When low quartz (silica) (uniaxial strain ε = +2.4% along [0001]) is calculated with PET-MAD-S 1.6 (machine-learned potential), the volume is 12.9 A^3/atom. Measurements on unstrained SiO2 (P3221) find a volume of 12.55 Å³/atom (diffraction).
We ran r2SCAN meta-GGA on VSeBr in Pmmn and found that its volume is 25.1 A^3/atom.
When CsTiCl3 in P-6m2 is calculated with DFT (PBE), the volume is 28.9 A^3/atom.
We ran HSE06 hybrid DFT on PtPbF6 in R-3m and found that its volume is 14.0 A^3/atom.
We ran r2SCAN meta-GGA on MnUSbN in P4/nmm and found that its volume is 19.6 A^3/atom.
When WMoO6 in Pm is calculated with rVV10, the volume is 12.9 A^3/atom.
When YBiPoSe2 in P63mc is calculated with optB86b-vdW, the volume is 30.6 A^3/atom.
When CoKO2 in I-42d is calculated with DFT (PBEsol), the volume is 14.1 A^3/atom. Experiment gives CoKO2 (P4/nmm) a volume of 14.36 Å³/atom (diffraction).
We ran r2SCAN+rVV10 on PdHf2 in I4/mmm and found that its volume is 19.0 A^3/atom. In experiments on it, the volume is 19.48 Å³/atom (diffraction).
We ran r2SCAN+rVV10 on IrTlS2 in R-3m and found that its volume is 20.1 A^3/atom.
When ordered PbS0.75Se0.25 in R-3m is calculated with DFT-LDA, the volume is 25.1 A^3/atom.
We ran r2SCAN+U on PbMnO3 in Pnma and found that its volume is 13.2 A^3/atom.
We ran r2SCAN meta-GGA on Na3Li4Cu2Br11 in P-1 and found that its volume is 25.9 A^3/atom.
We ran GFN1-xTB (tight binding) on Ge3Si in P-4m2 (+1.5% uniaxial strain along [001]) and found that its volume is 23.8 A^3/atom.
When Ce3BaO4Cl4 in P4mm is calculated with DFT (PBE), the volume is 20.0 A^3/atom.
When SbTe2 in P-3m1 is calculated with r2SCAN+rVV10, the volume is 31.7 A^3/atom.
We ran PET-OMAD-S (machine-learned potential) on ZnCdMgS3 in P3m1 and found that its volume is 22.1 A^3/atom.
We ran r2SCAN meta-GGA on Zn2La in P6/mmm and found that its volume is 22.9 A^3/atom. Measurements on Zn2La (Imma) find a volume of 23.00 Å³/atom (diffraction).
We ran r2SCAN meta-GGA on YbTl3 in Pm-3m and found that its volume is 27.1 A^3/atom.
We ran r2SCAN meta-GGA on WNb5 in P2/m and found that its volume is 17.6 A^3/atom.
When TaCuRb2S4 in Fddd is calculated with r2SCAN meta-GGA, the volume is 28.4 A^3/atom. Measurements on it find a volume of 28.19 Å³/atom (diffraction).
We ran r2SCAN meta-GGA on CrGeO4H in Pm and found that its volume is 8.5 A^3/atom.
We ran r2SCAN+rVV10 on InBF4 (indium(I) tetrafluoroborate) in P-43m and found that its volume is 16.6 A^3/atom. Experimentally, InBF4 (Pnma) has a volume of 16.09 Å³/atom (diffraction).
We ran PET-OMat-S+D3(BJ) (machine-learned potential) on ordered Cd0.25Zn0.75S in P3m1 (biaxial ε∥ = -1.5%, (0001) plane) and found that its volume is 20.4 A^3/atom.